Compound & Symmetry & Case & Functional & Remark & Result & expt. \\
\hline
Ag$_2$SrSiS$_4$ & I222, #23 & - & HSE06 & - & computed E$_g$ 1.72 eV & Ag2SrSiS4 (tetragonal Ag2BaGeS4 type, I-42m): band gap = 2.08 eV (powder, diffuse reflectance) \\
AgPd$_2$Sb & Fm$\bar{3}$m, #225 & - & HSE06 & - & N(E) within ~0.2 eV of E$_F$ 0.385 states/eV per atom; ⟨v$_F$⟩ 8.347 10⁵ m/s & - \\
U2OsAl3 & P63/mmc & - & r2SCAN & - & density of states at the Fermi level 0.83 per eV per atom & - \\
a-(Ta$_2$O$_5$)$_{0.835}$(HfO$_2$)$_{0.165}$ & - & - & r2SCAN & a learned potential made the glass & static relative permittivity ε$_r$ 20.026 & - \\
Al$_9$Sr$_4$Ba & R$\bar{3}$m, #166 & - & r2SCAN & - & shear modulus 34.6 GPa; E 82.6 GPa; Poisson's ratio 0.19; ρ$_{calc}$ 3.37 g/cm^3; incompressibility K 44.7 GPa; universal elastic anisotropy (A$_U$) 0.15 & - \\
PdY$_2$RaO$_5$ & P4/mbm, #127 & - & r²SCAN shifted to the HSE06 gap & - & n$_∞$ 2.15; high-frequency dielectric constant 4.61; RI at 589 nm 2.20; birefringence Δn at long wavelengths 0.090; birefringence value (Δn) at λ = 589 nm 0.111; reciprocal dispersive power 29 & - \\
MgSrO$_2$ & I4$_1$/amd, #141 & - & r2SCAN & - & formation energy from the elements -2.78 eV atom⁻¹ & - \\
a-Ge$_{30}$Si$_{16}$S$_{54}$ (at.%) & - & - & a learned potential & - & volumetric mass density 2.659 g/cm^3; atomic density 36.732 atoms/nm³; mean coordination number ⟨r⟩ 2.871 & - \\
In$_5$Cu & I4/mcm, #140 & - & r2SCAN & - & interband contribution to ε$_2$ at 3 eV 6.2; interband contribution to ε$_2$ at 5 eV 2.1 & - \\
La36W5TeO72 & P-1 & - & r2SCAN & - & mean atomic volume 16.1 Å³/atom & - \\
Ac2CrO6 & C2/c & - & r2SCAN & - & mean atomic volume 15.5 Å³/atom & - \\
Gd$_4$NS$_3$Cl$_3$ & P6$_3$mc, #186 & - & r2SCAN & - & magnetic moment 0.00 Bohr magnetons per atom & - \\
AlLuBr$_2$Cl$_4$ & P1, #1 & - & rVV10 & - & conduction-band effective mass 0.67 m0 & - \\
MoY$_3$O$_6$ & R$\bar{3}$, #148 & T = 600 K & r²SCAN+U & - & median mean free path (MFP) of heat-conducting phonons 46 nm; median group velocity of heat-carrying phonons 3.2 km s⁻¹; median lifetime of heat-carrying phonons 13 ps & - \\
C$_{10}$H$_{16}$Li$_4$N$_2$O$_{10}$ & P$\bar{1}$, #2 & electrons in the conduction band & r²SCAN+SOC & The electrons are so heavy that they may hop rather than move in bands, which the calculation assumes & 600 K Seebeck coefficient when doped to 1e+18 carriers per cubic centimeter -771 μV/K; 600 K Seebeck coefficient when doped to 1e+19 carriers per cubic centimeter -572 μV/K; 600 K Seebeck coefficient when doped to 1e+20 carriers per cubic centimeter -373 μV/K; 600 K Seebeck coefficient when doped to 1e+21 carriers per cubic centimeter -165 μV/K & - \\
IrMg$_2$Ca & Cmcm, #63 & lead-on-magnesium substitution, 1 in every 16 substituted & PET-MAD-S 1.6 (machine-learned potential) & - & substitutional energy -0.14 eV & - \\
Sr2GdO4 & Pbam & at 300 K & r2SCAN & - & phonon frequency below which 50% of the heat is carried 59 cm^-1; phonon frequency below which 90% of the heat is carried 151 cm^-1 & - \\
rocksalt TmAs & - & - & revPBE+D3 & - & unit-cell edge length a 5.648 angstrom & a = 5.711 Å (NaCl type) \\
In$_3$Pd$_2$Ti$_3$ & P$\bar{6}$2m, #189 & - & r2SCAN & - & formation energy from the elements -0.45 eV atom⁻¹ & - \\
CuGa5Te8 & P-42m & at 600 K & r²SCAN+rVV10 & - & 3rd-order/2nd-order force ratio in percent for thermal displacements with classical statistics 27; four-phonon share of heat-carrying phonon scattering in per cent 15; percent of lattice heat conduction due to interband phonon tunneling 6 & - \\
CuLuBaSe$_3$ & Cmcm, #63 & - & PBEsol0 & - & mean atomic volume 24.4 Å³/atom & - \\
GdLiSi$_2$ & Pnma, #62 & - & r2SCAN & - & magnetic moment at the Gd site 7.12 Bohr magnetons & - \\
GeSi2O6 & C2/c & - & r2SCAN & - & formation energy from the elements -2.58 eV atom⁻¹ & - \\
CrRh2Ni9 & P4/mmm & - & r2SCAN & - & bulk modulus B$_0$ 206 GPa & - \\
Al$_2$Ag$_3$La$_3$ & Cmcm, #63 & - & r2SCAN & - & mean atomic volume 25.4 Å³/atom & - \\
ordered In$_{0.75}$Al$_{0.25}$As$_{0.5}$P$_{0.5}$ & P3m1, #156 & - & HSE06 & - & formation energy from the elements -0.40 eV atom⁻¹ & - \\
Er$_4$Te$_4$O$_{26}$S$_4$ & P$\bar{1}$, #2 & - & r2SCAN & - & mean atomic volume 14.8 Å³/atom & volume = 14.58 Å³/atom (100 K, diffraction) \\
Ta$_4$SiC$_2$ & Cmcm, #63 & neutral interstitial hydrogen atom, vs. pure elements, 42 atoms/cell & HSE06 & doubtful: it includes the strain energy of another functional's geometry & energy of formation 0.45 eV & - \\
triplite LiCuSO$_4$F & - & - & r²SCAN+U & - & fluorine electric field gradient (V$_{zz}$) 7.93 ×10²¹ V/m²; asymmetry parameter of the electric field gradient at F 0.38 & - \\
TaAg$_3$Te$_4$ & P$\bar{4}$3m, #215 & free holes & r²SCAN+SOC & - & 900 K Seebeck coefficient when doped to 1e+18 carriers per cubic centimeter 649 μV/K; 900 K Seebeck coefficient when doped to 1e+19 carriers per cubic centimeter 454 μV/K; 900 K Seebeck coefficient when doped to 1e+20 carriers per cubic centimeter 264 μV/K; 900 K Seebeck coefficient when doped to 1e+21 carriers per cubic centimeter 104 μV/K & - \\
Ni$_2$CaH$_6$ & P6/mmm, #191 & - & r2SCAN & - & N_3d(E$_F$) of Ca in states/(eV·Ca atom) 0.20; N_3d(E$_F$) of Ni in states/(eV·Ni atom) 0.56; N_1s(E$_F$) of H in states/(eV·H atom) 0.063 & - \\
AlFe$_3$ & R$\bar{3}$m, #166 & - & r²SCAN+SOC & - & magnetic polarization J (spin only) 1.82 T & AlFe3 (Fm-3m): saturation magnetisation = 1.4 T \\